[r²SCAN+rVV10] Cs3Y3HfS8 in R-3m: energy above hull = 5 meV/atom, cohesive energy = 5.23 eV/atom, density = 4.14 g/cm³, formation energy with spin-orbit coupling = -2.116 eV/atom
[r²SCAN] AgPtF6 in C2/c, #15: net moment = 0.00 μB/atom
[r²SCAN + spin-orbit coupling] Na2P2S6 in P2_1/m, #11, negative charge carriers (e⁻): Seebeck coefficient at 300 K (doping 1e+18 per cm³) = -652 μV/K, Seebeck coefficient at 300 K (doping 1e+19 per cm³) = -454 μV/K, Seebeck coefficient at 300 K (doping 1e+20 per cm³) = -257 μV/K, Seebeck coefficient at 300 K (doping 1e+21 per cm³) = -75 μV/K
[r²SCAN] Cu2HgSiSe2S2 in Fmm2: nearest neighbours (Si–S) = 2.15 Å, nearest neighbours (Cu–S) = 2.29 Å, nearest neighbours (Si–Se) = 2.30 Å, nearest neighbours (Hg–Se) = 2.63 Å
[r²SCAN] A15 V3As in Pm-3n, (100) surface, ending in V2As over V and, on the other side, ending in V over V2As: mean surface energy = 2.55 J/m², mean tensile surface stress averaged over directions = 2.5 N/m
[r²SCAN+U] Bi2MgMnO6 in R3, #146: quadrupole coupling size (Mn) = 4.08 MHz, highest NQR line (Mn) = 1.22 MHz
[r²SCAN] CrRh6Ir2 in C2/m: largest spin moment within a sphere = 2.45 μB
[r²SCAN] MoRh6Zn5 in Cmmm: interband ε2 (0.5 eV) = 58, interband ε2 (0.75 eV) = 46, interband ε2 (1 eV) = 35, interband ε2 (1.25 eV) = 31, interband ε2 (1.5 eV) = 29, interband ε2 (2 eV) = 32
[r²SCAN] Zn2MoO4(SeO3) in P2_1, #4, (101) face, O-terminated, with O, Se (out of MoOSe), MoO (out of MoOSe), 2 O, ZnO2 and Zn beneath, from the bulk band edges: surface electron affinity = 4.46 eV
[r²SCAN] Ni6Ge2B in P-62m: mean Bader basin volume (Ni) = 10.5 Å³, mean Bader basin volume (Ge) = 12.7 Å³, mean Bader basin volume (B) = 7.3 Å³
[r²SCAN+rVV10] Ni2IrSe6 in C2/m, #12: field gradient Vzz (Ni) = 1.18 ×10²¹ V/m², field gradient's asymmetry (Ni) = 0.52, quadrupole coupling size (Ni) = 4.62 MHz, highest NQR line (Ni) = 2.41 MHz
[HSEsol] C3H6B5P5O20 in P2_1, #4: calculated band gap = 6.80 eV
[r²SCAN] (Al2O3)0.493(SiO2)0.299(ZrO2)0.209 glass (remark: a learned potential made the glass): static dielectric constant = 9.274
[WC] Li3SbTe4 in Cmmm: density of states within about 0.2 eV of the Fermi level = 0.226 states/eV per atom
[r²SCAN] palmierite-type Sr3V2O8: powder d = 0.00 pm/V, largest d with pump and harmonic polarised alike = 0.00 pm/V
[r²SCAN+rVV10 with HSE06 band edges] orthorhombic RuB2 (001) on an orthorhombic BiVO4 (010) substrate (remark: this method failed a lab check: a barrier's change between two metals on one substrate): electron barrier = 1.03 eV, hole barrier = 2.52 eV
[r²SCAN+rVV10] BiIn2S4 in Imma, #74: states at Fermi level with spin-orbit coupling = 0.30 per eV per atom
[r²SCAN+U] GaCrTaO6 in P4_2nm, #102: energy of formation = -2.49 eV/atom
[HSE03] Ga2AlN2As in Imm2, #44: calculated band gap = 0.00 eV
[r²SCAN] Li7Ba2CuN4 in Imm2, #44: nearest neighbours (Cu–N) = 1.87 Å, nearest neighbours (Li–N) = 1.88 Å, nearest neighbours (Ba–N) = 2.74 Å
[HSE06 + spin-orbit coupling] BaSr(SeO4)2 in R-3, holes (remark: The holes are so heavy that they may hop rather than move in bands, which the calculation assumes): Seebeck coefficient at 900 K (doping 1e+18 per cm³) = 880 μV/K, Seebeck coefficient at 900 K (doping 1e+19 per cm³) = 682 μV/K, Seebeck coefficient at 900 K (doping 1e+20 per cm³) = 484 μV/K, Seebeck coefficient at 900 K (doping 1e+21 per cm³) = 286 μV/K
[r²SCAN] Na2CaAsF in P4/mmm, #123: volume = 19.0 Å³/atom
[HSE06] wurtzite BP, under biaxial strain of +0.5% in the (10-10) plane: calculated smallest direct gap = 3.621 eV; vs lab value: BP (F-43m): smallest direct gap = 4.25 eV (film, photo- and electroreflectance)
[r²SCAN] Rb3Cr(O2)4 in I-42m: calculated least direct gap = 2.56 eV
[r²SCAN] Ca3FeN3 in Cmcm, #63: elastic constant (C11) = 173 GPa, elastic constant (C12) = 54.1 GPa, elastic constant (C13) = 51.3 GPa, elastic constant (C22) = 179 GPa, elastic constant (C23) = 44.0 GPa, elastic constant (C33) = 195 GPa
[HSE06] ZrInAl2 in P4/mmm, #123: energy of formation = -0.38 eV/atom
[r²SCAN] CsZnPdF6 in Imma, #74: nearest neighbours (Zn–F) = 1.93 Å, nearest neighbours (Pd–F) = 1.96 Å, nearest neighbours (Cs–F) = 3.08 Å
[r²SCAN+U] Sr4Mg4ZnCo3(PO4)8 in P1, #1: energy of formation = -2.76 eV/atom
[r²SCAN+U+rVV10] MnC6O6N2H6S2F6 in P-1: bulk over shear modulus = 1.79, longitudinal sound speed = 3.28 km/s, transverse sound speed = 1.85 km/s, mean sound speed = 2.06 km/s, Debye temperature = 271 K, minimum lattice thermal conductivity = 0.76 W/(m K)
[r²SCAN] ScGaO3 in P6_3/mmc, #194: calculated least direct gap = 3.69 eV
[r²SCAN with HSE06 band edges] ScAlCO in P63mc, Mg on Al's site (remark: further charges may be stable): transition level above valence band (0/-1) = 0.29 eV, transition level below conduction band (0/-1) = 1.89 eV
[r²SCAN+U] FeGaIrO6 in P-31c, #163: rms displacement at 298 K (Fe, c) = 0.071 Å, rms displacement at 298 K (Fe, perpendicular to c) = 0.069 Å, rms displacement at 298 K (Ga, c) = 0.081 Å, rms displacement at 298 K (Ga, perpendicular to c) = 0.059 Å, rms displacement at 298 K (Ir, c) = 0.059 Å, rms displacement at 298 K (Ir, perpendicular to c) = 0.048 Å